DFT results

Crystal & Space group & System & Theory & Result & lab value \\
\hline
gamma-indium monoselenide & - & gap: HSE06, wavelength: 589, thickness: 500 & r2SCAN+rVV10 with independent particles and HSE06's gap & electronic permittivity by independent particles 7.58 & electronic permittivity 7 (layered, along c, reflectivity) \\
RuSbAs & Pmn2$_1$ & - & r2SCAN meta-GGA & density 8.61 g/cm³; energy above competing phases 23 meV/atom; cohesive energy 4.25 eV/atom & RuSbAs (loellingite, Pnnm): density 8.45 g/cm³ (298 K) \\
Si$_5$H$_3$Cl & P3 & - & r2SCAN with spin-orbit coupling & band gap with spin-orbit coupling in r2SCAN 1.41 eV & - \\
3R-copper indium oxide & - & - & DFT (PBEsol) & lattice constant a 3.310 Å; density 6.381 g/cm³; mean distance to the nearest neighbour 1.915 Å; mean distance from In to its 6 nearest neighbours 2.185 Å & a = 3.292, c = 17.388 Å (diffraction) \\
NiCuAl2 & P4/mmm & - & r2SCAN meta-GGA & volume 12.3 Å³ per atom & - \\
HgSb$_4$Se$_7$ & C2/m & - & r2SCAN+rVV10 & magnetic moment 0.00 μB per atom & - \\
Au3NdLa2Te3 & P-62m & - & DFT (PBE) & density 8.93 g/cm³; energy above competing phases 70 meV/atom & - \\
Ca$_3$Th$_3$Sb$_2$Se$_6$ & C2 & - & r2SCAN meta-GGA & volume 26.9 Å³ per atom & - \\
K2Be2Ir2O9 & P-3m1 & - & r2SCAN meta-GGA & formation energy -1.47 eV per atom & - \\
A15 Mo$_3$Ga & Pm$\bar{3}$n & - & DFT-LDA & volume 14.5 Å³ per atom & volume 15.06 Å³/atom (40 K, diffraction) \\
Na$_6$Li$_2$Hg & P4/nmm & - & r2SCAN meta-GGA & magnetic moment 0.00 μB per atom & - \\
Sn$_2$TeSe & P2$_1$/m & gap: G0W0, wavelength: 1064, thickness: 500 & r2SCAN with independent particles and G0W0's gap, at long wavelengths & long-wave refractive index by independent particles 5.09; long-wave birefringence by independent particles 0.313 & - \\
Fe3Co4Ge & Im-3m & double counting: fixed, kelvin: 600 & PBEsol+DMFT at 600 K with a fixed double counting, paramagnetic & paramagnet's gap by DMFT 0.0 eV; paramagnet's largest lasting local moment along one axis by DMFT 2.5 μB; largest instantaneous local moment along one axis by DMFT 2.73 μB & - \\
TiC/HfO$_2$ (2.1 nm)/SiO$_2$ (0.7 nm) gate stack with 3 C in the oxygen plane and 3 Hf plus 1 Ta in the contact plane & - & - & PBEsol interface line-up with HSE06 oxide band edges & effective work function 4.60 eV & - \\
HgZnSSe & P3m1 & under biaxial strain of -4.5% in the (0001) plane & Stillinger-Weber (force field) & volume 22.6 Å³ per atom & - \\
PdUO$_4$ & I4/mmm & - & r2SCAN+rVV10 & formation energy -2.23 eV per atom & - \\